{"formula": "trigonal BiTeI", "sg": "P3m1", "xc": "rev-vdW-DF2", "density [g/cm³]": 6.70, "measured": "density 6.91 g/cm³ (experimental density)"}
{"formula": "trigonal In2AlN3", "sg": "P3m1", "case": "lattice parameters set to Ga2AlN3 values", "xc": "rSCAN", "mean electron mass [electron masses]": 0.18}
{"formula": "rocksalt SrO", "case": "-2% biaxial strain parallel to (001)", "xc": "GGA-PBE", "volume [Å³ per atom]": 17.1, "measured": "unstrained SrO (Fm-3m): volume 17.01 Å³/atom (diffraction)"}
{"formula": "LiMgAlF6", "sg": "P312", "xc": "HSE", "volume [Å³ per atom]": 10.7}
{"formula": "rhombohedral PbHgO2", "sg": "R-3m", "xc": "r²SCAN", "calculated band gap [eV]": 1.31}
{"formula": "Nb2CS MAX phase", "sg": "P63/mmc", "xc": "LDA (VWN)", "calculated band gap [eV]": 0.00, "measured": "band gap 0 eV (a metal, no gap)"}
{"formula": "TlSrPbTaO6", "sg": "P21", "xc": "r²SCAN", "volume [Å³ per atom]": 14.1}
{"formula": "cubic Ca2AuBi", "sg": "Fm-3m", "xc": "r2SCAN+rVV10", "density [g/cm³]": 7.57, "cohesive energy [eV/atom]": 3.62, "states at Fermi level [per eV per atom]": 0.00}